## CeBr2Cl2 (No. 13)
HSE06 results
calculated least direct gap: 2.20 eV

## Tl7Fe2F11 (No. 44)
r2SCAN+U results
net moment: 0.00 μB per atom

## Cs3P7 (No. 76)
r2SCAN results
density: 2.89 g/cm³
energy above competing phases: -45 meV/atom
cohesive energy: 3.13 eV/atom

## BeWN2 (No. 61)
r2SCANh results
volume: 8.9 Å³ per atom

## IrTeI (No. 216)
r2SCAN+D3 results
net moment: 0.00 μB per atom

## Cs2Te5 (No. 63)
r2SCAN+rVV10 results
energy of formation: -0.69 eV per atom

## BeMnTiO4 (No. 74)
r2SCAN+U results
density: 4.28 g/cm³
energy above competing phases: 250 meV/atom

## ScZr2H5 (No. 156)
r2SCAN results
density: 4.76 g/cm³
cohesive energy: 3.98 eV/atom
states at Fermi level: 0.27 per eV per atom

## TaTe2 (P63/mmc), sheet, 5 layers
PBE+D3(BJ) results
cleavage energy: 0.71 J/m²

## CdCo2Ge (No. 225)
PET-OMat-S (machine-learned potential) results
elastic constant C11: 166.8 GPa
elastic constant C12: 130.1 GPa
elastic constant C44: -10.06 GPa

## HfZrCAs (P4/mmm)
r2SCAN results
bulk modulus: 167 GPa

## rocksalt SrS, at 6 GPa
GW (G0W0 from LDA) results
calculated band gap: 3.77 eV
lab value: SrS (Fm-3m) at ambient pressure: band gap 4.1 eV

## La2ThAl (No. 63)
PBEsol results
resistivity at 300 K of a square wire 8 nm wide: 154.4 μΩ cm

## anatase TiO2 (No. 141), (001) in-plane biaxial strain of +1%
PBEsol results
hole mass (harmonic mean over directions): 1.380 m_e
energy relative to the unstrained cell: 1.901 meV/atom
mean in-plane stress, positive in tension: 2.870 GPa
lab value: unstrained TiO2 (anatase, I41/amd): hole mass 0.8 m_e (298 K)

## Cd2AuGaO4 (No. 164)
r2SCAN results
density: 8.67 g/cm³
energy above competing phases: 236 meV/atom
cohesive energy: 3.55 eV/atom
states at Fermi level: 0.146 per eV per atom

## Cr2V3Se6 (No. 148)
r2SCAN results
volume: 19.3 Å³ per atom